Task: estimate the r2SCAN result for Zr3Tc2Hg (P4/mmm, tetragonal).
Answer: total magnetic moment per atom 0.0 Bohr magnetons per atom

Task: estimate the PBE+D3(BJ) result for a 2D sheet of MoSSe (P63mc, hexagonal) (2 layers thick).
Answer: cleavage energy E_cl 0.6 J/m^2

Task: estimate the r2SCAN result for Pt3Tl2P (P6/mmm, hexagonal).
Answer: ΔH_f -0.2 eV/atom

Q: What does r2SCAN give for ZrMoB2 (Pmc21, orthorhombic)?
A: The ρ_calc is 7.36 g cm⁻³, the ΔE vs. competing phases is 89 meV atom⁻¹, the cohesive energy is 6.63 eV/atom and the N(E_F) is 0.16 per eV per atom.

Q: What does r2SCAN+U give for Li2Fe3VO8 (Imm2)?
A: The theoretical energy band gap is 1.8 eV.

Q: What does PBEsol give for rutile SnO2 (P42/mnm)?
A: The bulk elastic modulus is 190 GPa.
In experiments on SnO2 (P42/mnm), the bulk modulus is 203 GPa (polycrystal, 293 K, adiabatic).

Q: What does WC give for hexagonal palladium monotelluride?
A: The electronic density of states near the Fermi level (within about 0.2 eV) is 0.500 states/eV per atom and the average electron speed at the Fermi level is 5.885 10⁵ m/s.

Q: What does PBEsol give for InI (indium(I) iodide) (Cmcm, orthorhombic)?
A: The unit cell dimension a is 4.743 Å, the b is 12.46 Å, the c is 4.690 Å, the ρ_calc is 5.791 g cm⁻³ and the mean nearest-neighbour (NN) spacing is 3.206 Å.
In experiments on it, a = 4.75, b = 12.76, c = 4.91 Å (diffraction, on the paper's own axes) and the density is 5.32 g/cm³ (orthorhombic, 298 K).

Q: What does r2SCAN give for TiRhAl2 (P3m1, trigonal) (keeping the TiAgAl2 lattice) (remark: doubtful)?
A: The bulk resistivity at room temperature is 145 uOhm cm.

Task: estimate the r2SCAN+rVV10 result for Te2SO7 (Pmn21, orthorhombic).
Answer: relative contribution of the most intense infrared peak in the range 770–1250 cm⁻¹ to the total intensity of the whole spectrum 12 %, band strength A of the most intense infrared absorption within 770–1250 cm⁻¹ 1238 km/mol per formula unit and total IR intensity per unit volume between 770 and 1250 cm⁻¹ 26.16 km/mol per Å³

Task: estimate the PBEsol result for BaMg2Cd2 (I4/mmm) (wavelength: 300, thickness: 10).
Answer: CIELAB chroma C*_ab 8, flat-surface solar absorptance 30 %, T_vis (daylight, 10 nm thick film) 35 %, width of the photon-energy range with indefinite permittivity 0.00 eV and absolute reflectance anisotropy between polarizations at 300 nm 18 points

Task: estimate the r2SCAN result for Cu2O2Cl (P21/m, monoclinic).
Answer: total magnetic moment per atom 0.0 Bohr magnetons per atom